First-principles data

DFT-PBEsol predicts that trigonal Pb6S5Se (P-3m1) has a lowest optical phonon at the zone centre (negative if imaginary) of 29.04 cm⁻¹.
HSE06 with spin–orbit coupling predicts that AlSb/InSb0.5P0.5, strained to GaSb (001) has an electron barrier from the first layer into the second of -0.882 eV, a hole barrier from the first layer into the second of -0.0910 eV, a theoretical first layer's gap of 1.46 eV and a theoretical second layer's gap of 0.483 eV.
DFT-r2SCAN gives MgTi2Pd9 (P4/mmm) an absorption of a small sphere in water (400 to 700 nm) of 9.3 μm²/μm³ and an absorption of a small sphere in water (700 to 1350 nm) of 2.3 μm²/μm³.
DFT-PBEsol gives elpasolite Cs2LiYCl6 (Fm-3m) a theoretical band gap of 4.85 eV. As measured, it has a band gap of 7.5 eV (estimate from optical spectroscopy).
r2SCAN+rVV10 gives Cu3In3SiSe8 (P-4) an electrons per atom (filled shells, Cu 3d) of 9.8, a band centre from the valence band top (filled shells, Cu 3d) of -1.66 eV, an electrons per atom (filled shells, In 5s) of 1.0, a band centre from the valence band top (filled shells, In 5s) of -6.58 eV, an electrons per atom (filled shells, In 5p) of 1.6 and an electrons per atom (filled shells, Si 3p) of 2.3.
r2SCAN+U+rVV10 predicts that Cs2NiCl6 (Fm-3m) has a field gradient Vzz (Cs) of 0.00 ×10²¹ V/m², a field gradient Vzz (Ni) of 0.00 ×10²¹ V/m², a field gradient Vzz (Cl) of 27.7 ×10²¹ V/m², a field gradient's asymmetry (Cl) of 0.00, a quadrupole coupling size (Cl) of 54.7 MHz and a highest NQR line (Cl) of 27.4 MHz.
PBEsol+D3(BJ) predicts that tetragonal CdHgSe2 (P4/mmm) has a volume of 21.8 Å³/atom.
DFT-PBEsol gives rhombohedral Y2OSeF2 (R-3m) an elastic Debye temperature of 426.6 K.
r2SCAN shifted to the HSE06 gap predicts that Sr5(BO3)3Br (C2221) has an onset of direct absorption at 1 per μm of 6.54 eV, a theoretical onset above band gap of 0.91 eV, an onset of direct absorption at 10 per μm of 7.37 eV, a direct absorption at 589 nm of 0.00 per μm and an efficiency of an ideal solar cell 0.5 μm thick by direct absorption of 0.0 %.
DFT-r2SCAN gives orthorhombic Ca3MgO4 (Cmmm) a field gradient Vzz (Mg) of 0.27 ×10²¹ V/m², a field gradient's asymmetry (Mg) of 0.23, a quadrupole coupling size (Mg) of 1.32 MHz and a highest NQR line (Mg) of 0.391 MHz.
HSE06 with spin-orbit coupling gives orthorhombic Ba5In4Te4S7 (Imm2) (on the r2SCAN+rVV10 structure) a theoretical least direct gap of 1.97 eV. Experimentally, Ba5In4Te4S7 (Imm2) has a band gap of 2.13 eV (optical absorption edge).
DFT-r2SCAN predicts that Li2EuSiSe4 (I-42m) has a largest atomic moment of 6.92 μB, a magnetisation of 0.00 T and a lead of parallel spins over the best other order of -1 meV per magnetic atom.
MACE-MPA-0 (machine-learned potential) gives orthorhombic La2AuSi (Pmmm) (remark: doubtful: it relaxed to a cell whose proportions differ from the given one's by over 8%) a lowest optical phonon at the zone centre (negative if imaginary) of 50.39 cm⁻¹.
r2SCAN+rVV10 predicts that rhombohedral BaSn4Sb2 (R-3m) has an interband ε2 (3 eV) of 18 and an interband ε2 (5 eV) of 3.8.
DFT-PBEsol gives orthorhombic Hf2CuSi4(150) surface (Cmcm) a surface energy of 2.03 J/m2.
r2SCAN with spin–orbit coupling gives electrons in AgZnPO4 (P21/c) a Seebeck coefficient at 900 K (doping 1e+18 per cm³) of -544 μV/K, a Seebeck coefficient at 900 K (doping 1e+19 per cm³) of -348 μV/K and a Seebeck coefficient at 900 K (doping 1e+20 per cm³) of -165 μV/K.
LAK gives orthorhombic BaSrMg2Ag2 (Cmcm) a density of states within about 0.4 eV of the Fermi level of 0.635 states/eV per atom.
DFT-r2SCAN predicts that Ti3Cu4Ga2 (C2/m) has an elastic constant (C11) of 227 GPa, an elastic constant (C12) of 90.9 GPa, an elastic constant (C13) of 98.7 GPa, an elastic constant (C22) of 279 GPa, an elastic constant (C23) of 86.9 GPa and an elastic constant (C33) of 198 GPa.
r2SCAN+rVV10 predicts that triclinic ScAlNb2Te6 (P-1) has a net magnetic moment of 0.00 μB/atom.
r2SCAN+rVV10 predicts that monoclinic NaCeP2Se6 (P21/c) has a volume of 25.2 Å³/atom. Experimentally, it has a volume of 25.52 Å³/atom (293 K, diffraction).
DFT-HSE06 predicts that amorphous As15S85 (remark: a learned potential made the glass) has a theoretical gap without tail states of 3.133 eV.
SevenNet-l3i5 (machine-learned potential) predicts that hexagonal Zr6RuSi2 (P-62m) has a volume of 20.0 Å³/atom.
DFT-r2SCAN gives tetragonal ZrNiIn5 (P4/mmm) a reflectance (450 nm) of 59 %, a reflectance (550 nm) of 58 %, a reflectance (633 nm) of 55 % and a reflectance (650 nm) of 55 %.
DFT-r2SCAN predicts that rhombohedral Mg4ZnTa3N8 (R-3m) has a quadrupole coupling size (Ta) of 773 MHz and a highest NQR line (Ta) of 162 MHz.